DFT results

derived from VASP (r2SCAN) and from harmonic phonons (PBEsol) predicts that BaSmCuFeO5 [P4mm] has a C_V per unit volume at 298 K from PBEsol harmonic phonons of 2.68 MJ/(m³·K).

r2SCAN+rVV10 predicts that K2SnGeH6 [P21/m] has a density of 2.70 g/cm^3, an E_compound − E_competing phases of 17 meV/atom and a cohesion energy of 2.50 eV/atom.

r²SCAN gives rock-salt TiN [Fm-3m] an electronic DOS in a window of about ±0.2 eV centered on the Fermi energy of 0.411 states/eV per atom and a mean Fermi speed of 7.257 10⁵ m/s.

GGA-PBEsol predicts that zinc blende BP [F-43m] (at p = 6 GPa) has a volume per atom of 11 Å^3/atom. Measurements on BP (F-43m) at ambient pressure find a volume of 11.68 Å³/atom (diffraction).

r2SCAN+rVV10 predicts that lithium thallium aluminum sulfide (Li2TlAlS4) [Pmn2_1] has a volume per atom of 21 Å^3/atom.

r²SCAN predicts that D019 WIr3 [P63/mmc] has a G of 209 GPa and an elastic modulus (E) of 531 GPa.

r2SCAN+rVV10 gives RbTlAc2Te4 [R-3m] a density of 6.28 g/cm^3, an E_compound − E_competing phases of 10 meV/atom and a cohesion energy of 4.14 eV/atom.

r²SCAN predicts that Cs3RhF6 [Fm-3m] has a G of 7 GPa and an elastic modulus (E) of 21 GPa.

r²SCAN predicts that ZrTeI [P3m1] has a root-mean-square band velocity at E_F of 4.69 10⁵ m/s and an average in-plane plasma frequency (r2SCAN) of 4.27 eV.

GFN1-xTB (tight binding) predicts that Si3C [Imm2] has a theoretical E_g of 0.0 eV.

r²SCAN gives Tl5Te2I [I4/mcm] a theoretical E_g of 0.8 eV.

HSE predicts that zinc beryllium nitride (ZnBe2N2) [I4/mmm] has a volume per atom of 10 Å^3/atom.